Calculated properties

* ZnSi2CN2 (space group I-4m2): DFT (r2SCAN) average volume per atom 10.2 Å³/atom
* Na2CuBe2O4 (space group C2/m): DFT (r2SCAN) average volume per atom 10.8 Å³/atom
* Ni2Zn2Ge (space group P-3m1): DFT (r2SCAN) average volume per atom 13.4 Å³/atom
* Ta3Pd2 (space group I4/mmm): EAM (force field) average volume per atom 17.3 Å³/atom
* Y5Ge4 (space group C2/m): hybrid DFT (HSE06) average volume per atom 23.8 Å³/atom [experiment: Y5Ge4 (Pnma): volume = 24.04 Å³/atom (298 K, diffraction)]
* Mn2PdFe9 (space group P4/mmm): SevenNet-l3i5 (machine-learned potential) average volume per atom 11.9 Å³/atom
* Rb2MoI4Br2 (space group I4/mmm): DFT (r2SCAN) average volume per atom 38.9 Å³/atom
* ZnY2Pd3 (space group P4/mmm): DFT (PBEsol) average volume per atom 18.4 Å³/atom
* WNb2S6 (space group P-6m2), at 1.5 GPa: rev-vdW-DF2 average volume per atom 18.6 Å³/atom
* CaY2Pd (space group P4/mmm): DFT (r2SCAN) average volume per atom 29.7 Å³/atom
* Ba2NpO5 (space group C2/c): DFT (r2SCAN) average volume per atom 18.0 Å³/atom
* SbNO (space group Cc): BEEF-vdW average volume per atom 20.8 Å³/atom
* CaZnOS (space group P6_3mc), -1.5% uniaxial strain parallel to [11-20]: DFT (LDA) average volume per atom 16.3 Å³/atom
* ScSbS3 (space group Pnma): r²SCAN+rVV10 average volume per atom 23.0 Å³/atom
* C2H18CoN2O12S2 (space group P-1): r²SCAN+U+rVV10 average volume per atom 8.3 Å³/atom [experiment: volume = 8.62 Å³/atom (293 K, diffraction)]
* VWMoGe6 (space group Fmm2): PET-OMat-S (machine-learned potential) average volume per atom 15.3 Å³/atom
* GeAsSe (space group Pnna): r²SCAN+rVV10 average volume per atom 25.7 Å³/atom [experiment: volume = 24.94 Å³/atom (diffraction)]
* V5CrAl2 (space group I4/mmm): DFT (r2SCAN) average volume per atom 13.6 Å³/atom
* Ir2P (space group Fm-3m): DFT (r2SCAN) average volume per atom 14.2 Å³/atom [experiment: volume = 14.19 Å³/atom (diffraction)]
* SrBi2SnS5 (space group P3m1): DFT (r2SCAN) average volume per atom 26.9 Å³/atom
* Fe0.5Sn0.5Pt3 (space group Pm-3m), random alloy: DFT (r2SCAN) average volume per atom 15.5 Å³/atom
* Ag2HgBr2I2 (space group P1): WC average volume per atom 32.9 Å³/atom
* Zr4HfAlN6 (space group C2/m), (001)-plane biaxial strain: +1%: HISS average volume per atom 12.9 Å³/atom
* PdGaO2 (space group R-3m): DFT (PBEsol) average volume per atom 11.2 Å³/atom
* Sr8ZnBi5 (space group I-4): r²SCAN+rVV10 average volume per atom 36.8 Å³/atom
* Sr3Sb2O4Te2 (space group R-3m): rVV10 average volume per atom 21.8 Å³/atom
* B2 NiMn (space group Pm-3m), +3% uniaxial strain parallel to [111]: HISS average volume per atom 13.3 Å³/atom [experiment: unstrained NiMn (Pm-3m): volume = 13.23 Å³/atom (diffraction)]
* RaWN3 (space group C2/m): DFT (r2SCAN) average volume per atom 17.6 Å³/atom
* ordered TiSnTe1.5S0.5Se2 (space group P1): hybrid DFT (HSE06) average volume per atom 33.8 Å³/atom
* AgBC4PN3 (space group R3m): PET-OMat-S (machine-learned potential) average volume per atom 20.9 Å³/atom
* ordered Mg0.25Hg0.75Te (space group Amm2): PET-OMat-S (machine-learned potential) average volume per atom 36.3 Å³/atom
* Sc3Hf2ZrP6 (space group C2/m): hybrid DFT (HSE06) average volume per atom 18.2 Å³/atom